* Bi2MnF12 (space group P1): r²SCAN+U elastic constant C11 86.6 GPa, elastic constant C12 13.1 GPa, elastic constant C13 37.4 GPa, elastic constant C22 28.0 GPa, elastic constant C23 18.9 GPa, elastic constant C33 75.1 GPa
* MgTi2O5 (space group Cmc21): DFT-HSE06 theoretical direct gap Eg^dir 4.51 eV, theoretical Eg^SOC 4.49 eV [lab value: MgTi2O5 (Cmcm): band gap = 3.6 eV (298 K); MgTi2O5 (alloy, Cmcm): band gap = 3.4 eV]
* Ca2N2F (space group C2/c): PET-MAD-S 1.6 (machine-learned potential) lowest Γ-point phonon frequency excluding acoustic modes (imaginary reported as negative) 149.3 1/cm
* La9Co2Pb3 (space group P-3m1): DFT-r2SCAN enthalpy of formation -0.5 eV/atom
* HfO2–TiO2–ZrO2 glass (51 mol% HfO2, 39 mol% TiO2, 10 mol% ZrO2): r²SCAN+rVV10 (remark: a learned potential made the glass) dens. 6.919 g/cm³, Young's modulus 125.722 GPa, average cation coordination number 6.075, avg. bond length 2.049 Å, energy of formation -3.548 eV/atom
* sodium arsenide (10-10) (P6_3/mmc)/germanium telluride (11-20) (R3m), coincidence cell 2: r²SCAN+rVV10 with HSE06 band edges valence band offset of Na3As with respect to GeTe 0.189 eV, conduction band offset of Na3As with respect to GeTe 0.200 eV
* Sr3Ag2Sn2 (space group Pbcm): DFT-r2SCAN enthalpy of formation -0.6 eV/atom
* amorphous Si53Ca47 oxynitride with 16% N: r²SCAN+rVV10 (remark: a learned potential made the glass) harmonic specific heat at 100 K 0.278 J/g·K, harmonic specific heat at 150 K 0.432 J/g·K, harmonic specific heat at 200 K 0.553 J/g·K, harmonic specific heat at 250 K 0.648 J/g·K, harmonic specific heat at 300 K 0.723 J/g·K, harmonic specific heat at 400 K 0.830 J/g·K
* RbSrBrCl2 (space group P4/mbm): r²SCAN+rVV10 avg. Bader charge (Rb) 0.89 e, avg. Bader charge (Sr) 1.60 e, avg. Bader charge (Br) -0.82 e, avg. Bader charge (Cl) -0.83 e
* Sr2SiSe2S2 (space group P2_1/m), CB electrons: r²SCAN + spin-orbit coupling maximum S²σ/τ at 300 K 7.3 ×10¹⁰ W/(m K² s), maximum S²σ/τ at 600 K 21 ×10¹⁰ W/(m K² s), maximum S²σ/τ at 900 K 36 ×10¹⁰ W/(m K² s)
* CuInGa3 (space group P2_1/m): DFT-PBEsol theoretical band gap Eg 0.0 eV
* C4H4ClCuN2S (space group P-1): r²SCAN+rVV10 ∂Eg/∂p -6.3 meV/GPa, theoretical dE_g/d ln V 0.11 eV, theoretical direct band gap deformation potential ∂Eg,dir/∂ln V 0.27 eV, K 17.3 GPa